Reported measurements

KIO4 (I41/a, Z = 4, diffraction) was studied experimentally, and its cell volume V equals 419.7 Å³.

Co (hexagonal, P63/mmc, 2 atoms per cell) was studied experimentally, and its cell volume V equals 22.11 Å³.

C2IO (P43212, Z = 16, diffraction) was studied experimentally, and its cell volume V equals 1409 Å³.

As measured, Pd3Nb (D022, I4/mmm, Z = 2) is found to have a cell volume V of 120 Å³.

As measured, NbSe2 (P63/mmc, 6 atoms per cell) is found to have a cell volume V of 128.8 Å³.

As measured, Zr2Ni (I4/mcm, Z = 4, diffraction) is found to have a cell volume V of 221.6 Å³.

As measured, SrAg2Si2 (I4/mmm, 10 atoms per cell, X-ray powder diffraction) is found to have a cell volume V of 201.1 Å³.

As measured, Ag2CuPS4 (Pmn21, 16 atoms per cell, single crystal, 293 K, single-crystal X-ray diffraction) is found to have a cell volume V of 319.9 Å³.

C8H7 (C2/c, Z = 8, 223 K, diffraction) was studied experimentally, and its cell volume V equals 1025 Å³.

As measured, FeF2 (rutile, P42/mnm, Z = 2) is found to have a cell volume V of 72.9 Å³.

Co2VGa (L2_1, Fm-3m, 16 atoms per cell) was studied experimentally, and its cell volume V equals 193.7 Å³.

As measured, CoNiH12C4N4O6 (Pnma, Z = 4, 293 K, diffraction) is found to have a cell volume V of 1208 Å³.

H4C2SO (P21/c, 32 atoms per cell, 110 K, diffraction) was studied experimentally, and its cell volume V equals 315.8 Å³.

Nb3Ga (A15, Pm-3n, 8 atoms per cell) was studied experimentally, and its cell volume V equals 138.2 Å³.

KNb(CuSe2)2 (Ama2, Z = 4, single crystal, 106 K, single-crystal X-ray diffraction) was studied experimentally, and its cell volume V equals 813.5 Å³.

TbNiH3SO7 (Pnma, Z = 4, 223 K, diffraction) was studied experimentally, and its cell volume V equals 527.1 Å³.